Calculated properties

MoSi2-type Hf2Cu (#139) by PET-OMAD-S (machine-learned potential) => lowest ω_opt(Γ) (< 0 if imaginary) 120.9 cm⁻¹, linear CTE α_avg (300 K) 10.74 ×10⁻⁶ K⁻¹, Grüneisen coefficient at a temperature of 300 K 1.638, Cp at 300 K 74.16 J/(mol K), entropy at 298.15 K 129.06 J/(mol K)
rock-salt TiN (Fm-3m), at 10 GPa by DFT (PBEsol) => linear CTE α_avg (300 K) 5.511 ×10⁻⁶ K⁻¹, Grüneisen coefficient at a temperature of 300 K 1.723, Cp at 300 K 36.10 J/(mol K), entropy at 298.15 K 27.84 J/(mol K); vs expt.: TiN (Fm-3m) at ambient pressure: linear thermal expansion coefficient 9.35 10⁻⁶/K (298 to 1373 K), heat capacity 8.9 cal/(mol K) (298 K), standard entropy 7.24 cal/(mol K) (298 K, nonstoichiometric compound)
cesium triiodogermanate (CsGeI3) (#194), temperature: 300 by PET-OMAD, anharmonic (SCPH), at 300 K (on a structure that the potential relaxed and DFT didn't) => mean atomic volume at 300 K by SCPH with a machine-learned force field (MLFF) 42.43 Å^3/atom, vibrational entropy at 300 K from SCPH with a machine-learning potential 291.5 J/(mol K); vs expt.: CsGeI3 (R3m): volume 42.79 Å³/atom (293 K, diffraction)
Tl2Ba2O3 (#199) by PBEsol, harmonic => upper bound over lower bound of the lowest phononic bandgap from DFT-PBEsol (taken as 1 without a gap) 1, ZPE (PBEsol) 29.6 meV atom⁻¹, phonon entropy at 298 K calculated with the PBEsol functional 265.3 J/(mol K)
B1 rubidium chloride (RbCl) by DFT (PBE) => linear CTE α_avg (300 K) 41.41 ×10⁻⁶ K⁻¹, Grüneisen coefficient at a temperature of 300 K 1.628, Cp at 300 K 52.10 J/(mol K), entropy at 298.15 K 98.32 J/(mol K); vs expt.: linear thermal expansion coefficient 36 10⁻⁶/K (300 K), Grüneisen parameter 1.618 (rock salt, 300 K), heat capacity 51.6 J/(mol K) (rock salt, 298 K), standard entropy 95.9 J/(mol K) (298 K)
TaW2 (#139) by DFT (PBEsol) => lowest ω_opt(Γ) (< 0 if imaginary) 162.5 cm⁻¹, linear CTE α_avg (300 K) 4.718 ×10⁻⁶ K⁻¹, Grüneisen coefficient at a temperature of 300 K 1.647, Cp at 300 K 72.39 J/(mol K), entropy at 298.15 K 99.03 J/(mol K)
Cu2ZnGa (#62) by a learned potential, quasi-harmonic to first order, at constant pressure, on a structure that the potential relaxed and DFT didn't => Cp at 300 K (MLIP) 99.6 J/(mol K)
MoBeGe (Cmcm), element: Ge by PET-OMAD, harmonic (on a structure that the potential relaxed and DFT didn't) => MLIP ratio of the top to the bottom of the first phonon gap (1 if gapless) 1.6, vibrational zero-point energy calculated with a machine learning force field 58.9 meV atom⁻¹, MLIP vibrational entropy S_vib at 298 K 66.0 J/(mol K), constant-volume heat capacity CV at 298 K (MLIP, harmonic approximation) 60.3 J/(mol K), centroid of the Ge partial VDOS from a machine-learned force field (MLFF) 185 cm⁻¹, one-dimensional root-mean-square displacement of germanium at 298 K (MLIP) 0.065 Å
NaYCu2O4 (P4/mmm) by r2SCAN, harmonic => ratio of the frequencies just above and just below the lowest phonon gap in r2SCAN (1 for a gapless spectrum) 1, vibrational zero-point energy at the r²SCAN level 54.7 meV atom⁻¹, phonon entropy at 298 K calculated with r2SCAN 178.4 J/(mol K)
ZrSe2S (#62) by a learned potential, harmonic, at constant volume, on a structure that the potential relaxed and DFT didn't => constant-volume heat capacity CV at 298 K (MLIP, harmonic approximation) 92.0 J/(mol K)
rock-salt muriate of potash (KCl), under an applied pressure of 4 GPa by PET-OMAD-S (machine-learned potential) => linear CTE α_avg (300 K) 18.88 ×10⁻⁶ K⁻¹, Grüneisen coefficient at a temperature of 300 K 1.387, Cp at 300 K 48.84 J/(mol K), entropy at 298.15 K 73.36 J/(mol K); vs expt.: KCl (Fm-3m) at ambient pressure: linear thermal expansion coefficient 36.5 10⁻⁶/K (300 K), Grüneisen parameter 1.47 (single crystal, 283 K, differential thermal expansion), heat capacity 51.3 J/(mol K) (298 K), standard entropy 82.59 J/(mol K) (298.15 K)
B1 lanthanum monophosphide (LaP) by DFT-LDA => linear CTE α_avg (300 K) 8.402 ×10⁻⁶ K⁻¹, Grüneisen coefficient at a temperature of 300 K 1.383, Cp at 300 K 47.66 J/(mol K), entropy at 298.15 K 66.28 J/(mol K); vs expt.: heat capacity 44.36 J/(mol K) (single crystal, 300 K, relaxation calorimetry)
B1 rubidium bromide (RbBr) by DFT (PBEsol) => linear CTE α_avg (300 K) 39.80 ×10⁻⁶ K⁻¹, Grüneisen coefficient at a temperature of 300 K 1.635, Cp at 300 K 52.28 J/(mol K), entropy at 298.15 K 108.18 J/(mol K); vs expt.: linear thermal expansion coefficient 37.6 10⁻⁶/K (300 K), Grüneisen parameter 1.42 (NaCl structure, from thermal data), heat capacity 51.7 J/(mol K) (298 K), standard entropy 110 J/(mol K) (298.15 K, evaluated compilation)
LiRh2O4 (Fd-3m), double counting: following, kelvin: 600 by PBEsol+DMFT at 600 K => relative DMFT spectral weight of the magnetic ions at the poorer gap edge (taken as 0 for no gap or a gap set by a wide band) 0.0 %, electronic heat capacity coefficient by DMFT 29.4 mJ/(mol K²)
Co3IrAs4 (#6) by a learned potential, quasi-harmonic to first order, at constant pressure, on a structure that the potential relaxed and DFT didn't => Cp at 300 K (MLIP) 189.6 J/(mol K)
La2BeO4 (#14) by a learned potential, harmonic, at constant volume, on a structure that the potential relaxed and DFT didn't => constant-volume heat capacity CV at 298 K (MLIP, harmonic approximation) 132.3 J/(mol K)